Compound; Symmetry; System; Method; Result; observed
W2N3; P63/mmc; at 4.5 GPa; r2SCAN+D3(BJ); "lattice constant a 2.876 Å; unit-cell edge length c 14.93 Å; calculated density 12.72 g/cm³; mean nearest-neighbour distance 2.038 Å; shortest bond length from W to its first coordination sphere 1.997 Å; longest W–neighbour distance in the first coordination sphere 2.205 Å"; W2N3 (P63/mmc) at ambient pressure: a = 2.89, c = 15.286 Å
Cs3 O4 Re1; No. 121; Ba replacing Cs (Ba_{Cs}) (site 1 of 2), 1/12 substitution; r2SCAN meta-GGA; "lattice constant a 6.673 Å; unit-cell edge length c 8.358 Å; mean dopant-site bond length (CN = 4) 2.802 Å; per-atom volume change ΔV/V0 -3.340 %"; -